Simulation summary

- Y3Co7Al2 [R-3m]: r2SCAN energy above the convex hull 37 meV/atom, E_coh per atom 4.62 eV atom⁻¹, density of states at the Fermi level 0.62 per eV per atom, unrenormalised electronic heat capacity coefficient 17.6 mJ/(mol K²), crystallographic density Dx 6.69 g cm⁻³
- Sr3Pd4Sn2As2 [P-3m1]: r2SCAN energy above the convex hull 95 meV/atom, E_coh per atom 3.93 eV atom⁻¹, density of states at the Fermi level 0.26 per eV per atom, unrenormalised electronic heat capacity coefficient 6.8 mJ/(mol K²), crystallographic density Dx 6.65 g cm⁻³, ΔHf (incl. SOC) -0.831 eV atom⁻¹
- KRu2O8 [C2/m]: r2SCAN energy above the convex hull 57 meV/atom, E_coh per atom 4.24 eV atom⁻¹, density of states at the Fermi level 0.59 per eV per atom, unrenormalised electronic heat capacity coefficient 15.3 mJ/(mol K²), crystallographic density Dx 3.28 g cm⁻³
- NiIrSi2 [Pmm2]: r2SCAN energy above the convex hull 140 meV/atom, E_coh per atom 5.78 eV atom⁻¹, density of states at the Fermi level 0.29 per eV per atom, unrenormalised electronic heat capacity coefficient 2.72 mJ/(mol K²), crystallographic density Dx 10.22 g cm⁻³, ΔHf (incl. SOC) -0.484 eV atom⁻¹
- AuAs2 [Pa-3]: r2SCAN energy above the convex hull 41 meV/atom, E_coh per atom 3.05 eV atom⁻¹, density of states at the Fermi level 0.45 per eV per atom, unrenormalised electronic heat capacity coefficient 3.21 mJ/(mol K²), crystallographic density Dx 9.42 g cm⁻³, ΔHf (incl. SOC) -0.018 eV atom⁻¹
- Cu3Au-type Ni3Sn: r2SCAN energy above the convex hull 6 meV/atom, E_coh per atom 4.43 eV atom⁻¹, density of states at the Fermi level 0.53 per eV per atom, unrenormalised electronic heat capacity coefficient 5.04 mJ/(mol K²), crystallographic density Dx 9.76 g cm⁻³, ΔHf (incl. SOC) -0.128 eV atom⁻¹ [observed: Ni3Sn (P63/mmc): Sommerfeld coefficient 9 mJ/(mol K²) (from the heat capacity, on a polycrystal), formation enthalpy -93.8 kJ/mol]
- Sr2MgGa3Ge4 [P-4m2]: r2SCAN energy above the convex hull 78 meV/atom, E_coh per atom 3.32 eV atom⁻¹, density of states at the Fermi level 0.26 per eV per atom, unrenormalised electronic heat capacity coefficient 6.1 mJ/(mol K²), crystallographic density Dx 5.22 g cm⁻³
- CaY2Ni9 [R-3m]: r2SCAN energy above the convex hull 22 meV/atom, E_coh per atom 4.61 eV atom⁻¹, density of states at the Fermi level 0.69 per eV per atom, unrenormalised electronic heat capacity coefficient 19.4 mJ/(mol K²), crystallographic density Dx 7.30 g cm⁻³
- BaLaAg4 [Pmmm]: r2SCAN energy above the convex hull 40 meV/atom, E_coh per atom 3.16 eV atom⁻¹, density of states at the Fermi level 0.79 per eV per atom, unrenormalised electronic heat capacity coefficient 11.22 mJ/(mol K²), crystallographic density Dx 7.28 g cm⁻³
- La4B2CI5 [C2/m]: r²SCAN+rVV10 energy above the convex hull 3 meV/atom, E_coh per atom 5.05 eV atom⁻¹, density of states at the Fermi level 0.11 per eV per atom, unrenormalised electronic heat capacity coefficient 3.1 mJ/(mol K²), crystallographic density Dx 5.27 g cm⁻³, ΔHf (incl. SOC) -1.329 eV atom⁻¹
- Ba2Pt6GeSb [R-3m]: r2SCAN energy above the convex hull 86 meV/atom, E_coh per atom 5.14 eV atom⁻¹, density of states at the Fermi level 0.39 per eV per atom, unrenormalised electronic heat capacity coefficient 9.1 mJ/(mol K²), crystallographic density Dx 11.75 g cm⁻³, ΔHf (incl. SOC) -0.632 eV atom⁻¹
- MnGaRuO6 [P42nm]: r²SCAN+U energy above the convex hull 9 meV/atom, density of states at the Fermi level 0.08 per eV per atom, unrenormalised electronic heat capacity coefficient 1.71 mJ/(mol K²), crystallographic density Dx 5.96 g cm⁻³
- K3Pa3PuSe8 [R-3m]: r²SCAN+rVV10 energy above the convex hull 53 meV/atom, E_coh per atom 4.88 eV atom⁻¹, density of states at the Fermi level 0.52 per eV per atom, unrenormalised electronic heat capacity coefficient 18.4 mJ/(mol K²), crystallographic density Dx 6.00 g cm⁻³, ΔHf (incl. SOC) -1.624 eV atom⁻¹
- MnPd6Au [P4/mmm]: r2SCAN energy above the convex hull 4 meV/atom, E_coh per atom 4.13 eV atom⁻¹, density of states at the Fermi level 0.88 per eV per atom, unrenormalised electronic heat capacity coefficient 16.56 mJ/(mol K²), crystallographic density Dx 12.15 g cm⁻³, ΔHf (incl. SOC) -0.221 eV atom⁻¹
- SrLa4Te5 [C2/m]: r²SCAN+rVV10 energy above the convex hull 18 meV/atom, E_coh per atom 5.00 eV atom⁻¹, density of states at the Fermi level 0.55 per eV per atom, unrenormalised electronic heat capacity coefficient 12.9 mJ/(mol K²), crystallographic density Dx 6.22 g cm⁻³, ΔHf (incl. SOC) -1.857 eV atom⁻¹
- NbAs [Pnma]: r2SCAN energy above the convex hull 69 meV/atom, E_coh per atom 5.37 eV atom⁻¹, density of states at the Fermi level 0.36 per eV per atom, unrenormalised electronic heat capacity coefficient 1.70 mJ/(mol K²), crystallographic density Dx 7.71 g cm⁻³ [observed: NbAs (I41md): Sommerfeld coefficient 0.09 mJ/(mol K²) (below 7 K, by thermal relaxation calorimetry, on three single crystals together); NbAs (tetragonal, I41md): density 7.93 g/cm³]